Compound; Space group; Case; Theory; Remark; Result; lab value
CaNiBr6; #148; -; HSE12s; -; calculated VBM–CBM gap 1.25 eV; -
Y3AsTe2; #164; -; r2SCAN; -; "crystallographic density Dx 5.958 g/cm3; nearest-neighbor distance averaged over all atoms 2.974 Å; a-axis length 4.245 Å; lattice parameter c 10.66 Å; average bond length from As to its 6 closest atoms 2.875 Å"; -
Ag2CuRu; #99; -; r2SCAN; -; calculated VBM–CBM gap 0.00 eV; -
Hf2SiP3; #115; -; r2SCAN; -; "number of electrons in occupied 5d states per Hf atom 3.2; occupied Hf 5d band centre relative to EF -3.38 eV; number of electrons in occupied 3p states per Si atom 2.7; number of electrons in occupied 3p states per P atom 3.6; occupied P 3p band centre relative to EF -3.50 eV"; -
YPdGa; #189; -0.8% (0001) biaxial strain; r2SCAN; doubtful; "density of electronic states g(E) within roughly 0.2 eV on either side of the Fermi level 0.637 states/eV per atom; strain energy per atom 1.081 meV atom⁻¹"; -
Zn2PSe4; I-42m; -; r2SCAN; -; formation energy from the elements -0.36 eV per atom; -
moganite (SiO2); #15; ε_biax = +1.5% in the (010) plane, all other strains zero; r2SCAN+D3(BJ)-ATM; without LO-TO splitting; top zone-centre optical mode 1203 cm⁻¹; unstrained SiO2 (rutile (stishovite), P42/mnm): highest zone-centre phonon 967 cm⁻¹ (Raman scattering)
BaSrZn; #123; -; r2SCAN; -; "elastic shear modulus 11.3 GPa; tensile modulus 27.8 GPa; Poisson's ratio 0.23; crystallographic density Dx 3.95 g/cm3; B 16.8 GPa; universal elastic anisotropy (AU) 0.09"; -
Y3Mg3Au2Al; #189; -; r2SCAN; -; "absorptive part of the interband relative permittivity at 3 eV 8.0; absorptive part of the interband relative permittivity at 5 eV 6.8"; -
CdO; #223; (111) slab, 5.4 Å thick; r2SCAN; -; surface electron affinity (EA) 4.45 eV; -
HoFe2Ge2; #139; (001) slab, terminated by half a layer of Ho, with Ge beneath; r2SCAN; -; electron work function 3.12 eV; -
LaGa3Ge; #63; -; r2SCAN; -; "number of electrons in occupied 4p states per Ga atom 2.0; occupied Ga 4p band centre relative to EF -3.89 eV; number of electrons in occupied 4s states per Ge atom 1.3; occupied Ge 4s band centre relative to EF -8.98 eV; number of electrons in occupied 4p states per Ge atom 2.7; occupied Ge 4p band centre relative to EF -3.75 eV"; -